Simulation summary

At the r²SCAN level, TaVGe in P4/nmm shows a real part of the dielectric constant at a wavelength of 633 nm of 5.1 and an Im(ε) at 633 nm of 26. According to r²SCAN+D3(BJ), ZrS2 in R-3m (at 1 GPa) (remark: without LO-TO splitting) has a highest-frequency Γ mode without LO–TO splitting of 331 1/cm. Experimentally, ZrS2 (1T trigonal (phase I), P-3m1) at ambient pressure has a highest zone-centre phonon of 332.7 cm⁻¹ (powder, Raman scattering). At the r²SCAN level, RhZn2 in Fddd shows a CIE L* of 79, a colour parameter a* of 0.00, a colour coordinate b* of 6 and a CIE 1976 a,b chroma of 6. At the r²SCAN level, YSc(AsO4)2 in I-4m2 (remark: signs depend on the cell's orientation) shows a SHG tensor component d31 of -1.23 pm/V. According to r²SCAN, the (100) surface plane of Sm2Cr2C3 in C2/m (Sm-terminated, with Cr beneath and, on the other side, C-terminated, with Sm beneath) has a surface energy γ̄ (mean of top and bottom surfaces) of 1.93 J m⁻² and a mean direction-averaged surface stress (tensile positive) of 1.0 N/m. At the r²SCAN level, Mg2Ir2In in Immm shows a mean atomic volume of 18.1 A^3/atom. At the r²SCAN level, Y4RuCd in F-43m shows a phonon free energy at 50 K of 19 meV per atom, a phonon free energy at 100 K of 12 meV per atom, a phonon free energy at 200 K of -16 meV per atom, a phonon free energy at 298 K of -55 meV per atom, a phonon free energy at 600 K of -221 meV per atom and a phonon free energy at 1000 K of -501 meV per atom. At the r²SCAN+rVV10 shifted to the HSE06 gap level, AgFe2GaTe4 in I-42m shows a theoretical blueshift of the absorption onset from the bandgap of 0.16 eV, a threshold energy for direct absorption of 10 per micrometer of 2.44 eV, a direct-transition absorption coefficient α(589 nm) of 1.3 per μm and an ideal solar cell efficiency for a 0.5 μm thick absorber with direct absorption only of 18.5 %. At the r²SCAN level, MnAu6Ga in C2/m shows an intraband plasma frequency of 5.98 eV, an rms electron group velocity at E_F of 9.22 ×10⁵ m/s, an interconnect figure of merit ρλ of 13.5 ×10⁻¹⁶ Ω m², a smallest principal plasma frequency of 5.38 eV, a largest principal value of ω_p of 6.38 eV and a resistivity scaling figure of merit ρλ for the best axis of 11.9 ×10⁻¹⁶ Ω m². According to r²SCAN, La2Hf2O7 pyrochlore has a Fröhlich polaron constant α of conduction electrons of 6.60, a hole Fröhlich parameter α_h of 2.95, a polaron binding energy for holes of 207 meV and a mean longitudinal optical phonon energy of 68 meV. At the r²SCAN level, Ag substituting for Cu in Hf3Cu2Zn3 in P-62m (1 in 6) shows a mean density of states in a window of roughly ±0.4 eV centred on E_F of 0.684 states/eV per atom. According to r²SCAN+rVV10, TaBr2F2 in Immm has a K/G of 1.64, a speed of longitudinal sound waves of 2.52 km/s, a transverse speed of sound of 1.46 km/s, a Debye sound velocity v_D of 1.62 km/s, a characteristic Debye temperature Θ of 175 K and a lower limit of lattice thermal conductivity of 0.40 W m⁻¹ K⁻¹. According to r²SCAN, RuSiP3O11 in R-3c has an O 2p electron count per atom (filled states) of 4.8 and a barycentre of the filled part of the O 2p band referenced to the valence band edge E_v of -5.60 eV. According to r²SCAN, BaMn3S4 in I-42d has a mass density of 3.66 g/cm3 and an atomization energy per atom of 4.35 eV atom⁻¹. At the r²SCAN and r²SCAN+rVV10 level, cinnabar HgTe (remark: signs depend on the cell's orientation) shows a linear EO (Pockels) coefficient r11 of 2.98 pm/V and a linear EO (Pockels) coefficient r41 of -2.15 pm/V. According to r²SCAN+rVV10, YRhBi2 in P4/nmm has an imaginary part of the dielectric constant due to interband transitions at 0.5 eV of 87, an imaginary part of the dielectric constant due to interband transitions at 0.75 eV of 65, an imaginary part of the dielectric constant due to interband transitions at 1 eV of 34, an imaginary part of the dielectric constant due to interband transitions at 1.25 eV of 20, an imaginary part of the dielectric constant due to interband transitions at 1.5 eV of 15 and an imaginary part of the dielectric constant due to interband transitions at 2 eV of 12. At the r²SCAN level, BaRhInSn in R3m shows an intraband plasma frequency of 4.27 eV, an rms electron group velocity at E_F of 5.75 ×10⁵ m/s, an interconnect figure of merit ρλ of 16.1 ×10⁻¹⁶ Ω m², a smallest principal plasma frequency of 3.53 eV, a largest principal value of ω_p of 4.59 eV and a resistivity scaling figure of merit ρλ for the best axis of 14.5 ×10⁻¹⁶ Ω m². According to HSEsol, CaPdAgSi2 in I-4m2 has a theoretical bandgap energy of 0.00 eV. At the r²SCAN+rVV10 level, Tl2BaThSe4 in P2/m shows an electron effective mass for density of states calculations of 3.1 m0, an electron effective density of states (Nc) at 300 K of 1.4e+20 per cm³, an energy of the next conduction band above the lowest one of 0.20 eV, an effective mass of holes of 0.41 m0, a density-of-states mass m_d* for holes of 0.42 m0 and a hole effective density of states (Nv) at 300 K of 6.9e+18 per cm³. According to GGA-PBEsol, La2C2SO in Cm has a static ε_r of 18.9. At the r²SCAN level, Ca2RhIrSb2 in Ibam shows a Ca 3d projected DOS at the Fermi level (states/eV per Ca atom) of 0.34, a Rh 4d projected DOS at the Fermi level (states/eV per Rh atom) of 0.69, an Ir 5d projected DOS at the Fermi level (states/eV per Ir atom) of 0.50, a Sb 5s projected DOS at the Fermi level (states/eV per Sb atom) of 0.013 and a Sb 5p projected DOS at the Fermi level (states/eV per Sb atom) of 0.38. According to HSE, Al(V) in TiVO4 in Pca21 (site fraction 1/8) (remark: doubtful: the cells may differ in a second way, such as a distortion that only some of them made, so their differences needn't come from the stated change) has a cell parameter a of 5.087 Å, a b-axis lattice constant of 5.382 Å, a lattice constant c of 9.083 Å and an atomic volume change ΔΩ/Ω_0 of -0.340 %. According to HSE, Hf on La's site next to Y on La's site in hexagonal La2O3 in P-3m1 has a binding energy of the complex for Fermi level at the host's own trapped hole's level (positive if bound) of 0.03 eV and a binding energy of the complex for E_F = E_v + E_g/2 (positive if bound) of 0.17 eV. At the SOGGA level, Mn2PtIn3 in P4/mmm shows a net magnetization of 0.92 μ_B/atom. At the r²SCAN level, La2CdPdO6 in P21/c shows a hole mass along the a-axis of 2.4 m0, a hole effective mass along the b axis of 2.4 m0 and a hole effective mass perpendicular to the ab plane of 4.1 m0. According to WC, CaReSb2 in P4/nmm (remark: doubtful: it includes the strain energy of another functional's geometry) has a formation energy of -0.19 eV atom⁻¹. At the DFT-LDA level, rock-salt YN ((110) in-plane biaxial strain of -0.8%) (remark: without LO-TO splitting) shows a highest-frequency Γ mode without LO–TO splitting of 223 1/cm. At the r²SCAN level, Na2Ga2GeS6 in Fdd2 shows a hole Fröhlich parameter α_h of 2.77, a polaron binding energy for holes of 82 meV, a m* (hole polaron) of 1.9 m0 and a mean longitudinal optical phonon energy of 29 meV. According to PBEsol+D3, the (11-20) surface plane of Hg3ZnTe4 in R3m (t_film = 11.3 Å) has a surface EA of 4.02 eV. According to r²SCAN+rVV10, tetragonal Cu2HgSiTe4 (110) covered by cubic LiI (110), coincidence cell 3 has a work of separation of 0.424 J m⁻², a closest atomic contact across the interface of 2.53 Å and an interfacial dipole shift of -0.173 eV. According to r²SCAN, CaCu4Ga6 in P-6m2 has a (ρλ)_max (worst transport axis) of 16.2 ×10⁻¹⁶ Ω m². At the r²SCAN level, Zr2Fe2In in Cmmm shows an elastic tensor component C44 of 69.6 GPa, an elastic tensor component C55 of 63.9 GPa and an elastic tensor component C66 of 79.6 GPa.